According to DFT (PBE), InAl3P4 (space group Cm) has a static dielectric constant ε0 of 11.2.

At the DFT (PBEsol) level, B1 SSr (+4.5% biaxial strain in (111), no Poisson relaxation) shows a static dielectric constant ε0 of 14.1. As measured, unstrained SSr (Fm-3m) has a static permittivity of 9.4.

According to DFT (PBEsol), lithium tin bromide (LiSnBr₃) (space group R3c, #161) has a static dielectric constant ε0 of 19.9.

At the DFT (r2SCAN) level, sodium lithium copper oxide (NaLiCu₂O₄) (space group P1̄, #2) shows a static dielectric constant ε0 of 13.0.

At the DFT (r2SCAN) level, cubic antiperovskite ClNa₃O (+2% biaxial strain in (001), no Poisson relaxation) shows a static dielectric constant ε0 of 20.4.

According to DFT (r2SCAN), scandium uranium oxide (Sc₂UO₆) (space group P3̄1m, #162) has a static dielectric constant ε0 of 22.5.

At the DFT (PBEsol) level, Ga2AlP2As (space group I-4m2) shows a static dielectric constant ε0 of 12.8.

At the DFT (PBEsol) level, TiSiO4 (space group Cmmm) (remark: doubtful) shows a static dielectric constant ε0 of 103.1. When Ti0.5Si0.5O2 (alloy) is measured, the static permittivity is 23 (sol-gel film calcined at 600 C, 0.5 kHz to 13 MHz, approximate).

At the DFT (r2SCAN) level, O₉P₃Sc (space group R3, #146) shows a static dielectric constant ε0 of 4.4.

According to DFT (PBEsol), strontium calcium sulfide (Sr₃CaS₄) (space group Pm3̄m, #221) has a static dielectric constant ε0 of 12.9.

At the DFT (PBE) level, niobium nitride (NbN) (space group I4₁md, #109) (remark: doubtful) shows a static dielectric constant ε0 of 27.1.

At the DFT (r2SCAN) level, double perovskite Ba₂InO₆Ta shows a static dielectric constant ε0 of 26.1. Experiment gives Ba2InO6Ta (Fm-3m) a static permittivity of 37.2 (ceramic, microwave frequency).

At the DFT (PBE) level, hexagonal CsMgCl3 (space group P63/mmc) (-1.2% biaxial strain in the (0001) plane) shows a static dielectric constant ε0 of 8.7.

According to DFT (r2SCAN), BiLuO₈P₂ (space group P3₂21, #154) has a static dielectric constant ε0 of 18.0.

According to DFT (PBE), scandium yttrium gallium nitride (Sc₃Y₂GaN₆) (space group R3, #146) (with the lattice vectors of Sc₃In₂GaN₆) has a static dielectric constant ε0 of 13.1.

According to DFT (r2SCAN), strontium mercury rhenium oxide (Sr₆HgRe₁₂O₄₈) (space group P422, #89) has a static dielectric constant ε0 of 4.6.

According to hybrid DFT (HSE06), CCdN₂ (space group R3̄m, #166) has a static dielectric constant ε0 of 12.5.

According to r2SCAN+U, lithium cobalt oxide (LiCoO₂) (space group P3̄m1, #164) has a static dielectric constant ε0 of 12.9.

According to DFT (PBEsol), BrIO₆Rb₂ (space group R3m, #160) has a static dielectric constant ε0 of 7.4.

At the DFT (r2SCAN) level, erbium scandium oxide (ErScO₃) (space group R3̄, #148) shows a static dielectric constant ε0 of 16.6.

At the DFT (PBEsol) level, Sn3SiO8 (space group R-3) (+0.8% biaxial strain in the (0001) plane) (remark: doubtful) shows a static dielectric constant ε0 of 26.4.

At the hybrid DFT (HSE06) level, L-FMg₂N shows a static dielectric constant ε0 of 10.3.

According to r2SCAN+rVV10, BeO₈P₂Sn (space group P4̄, #81) has a static dielectric constant ε0 of 5.6.

At the DFT (PBE) level, silver chloride (AgCl) (space group F4̄3m, #216) (uniaxially strained by +3% along [110], zero transverse strain) shows a static dielectric constant ε0 of 8.2. In the lab, unstrained AgCl (cerargyrite, Fm-3m) shows a static permittivity of 12.3.

According to DFT (PBEsol), α-quartz O₂Si has a static dielectric constant ε0 of 4.6. As measured, it has a static permittivity of 4.3 (quartz, static).

According to DFT (r2SCAN), potassium nitride (KN₃) (space group C2/m, #12) has a static dielectric constant ε0 of 5.8. Experiment gives KN3 (I4/mcm) a static permittivity of 6.9.

At the r2SCAN+D3(BJ)-ATM level, rock-salt BrNa (space group Fm3̄m, #225) shows a static dielectric constant ε0 of 5.8. In the lab, it shows a static permittivity of 5.99 (NaCl structure).

At the r2SCAN+D4 level, GeI₂ (space group R3̄m, #166) shows a static dielectric constant ε0 of 42.6.

At the DFT (PBEsol) level, MgN₂Si (space group R3m, #160) shows a static dielectric constant ε0 of 9.4. Experimentally, MgN2Si (Pna21) has a static permittivity of 10 (powder).

At the DFT (r2SCAN) level, alpha-KNO₃ shows a static dielectric constant ε0 of 4.2. In the lab, KNO3 (Pnma) shows a static permittivity of 4.37 (powder, 293 K, radio-frequency dielectric measurement).

According to r2SCAN+rVV10, hexagonal HgO (space group P3₁21, #152) has a static dielectric constant ε0 of 11.0. In the lab, HgO (Pnma) shows a static permittivity of 12.6 (298 K, red form, at 100 kHz).

According to DFT (PBEsol), defect chalcopyrite CdAl2S4 (space group I-4) (at 6 GPa) has a static dielectric constant ε0 of 8.3.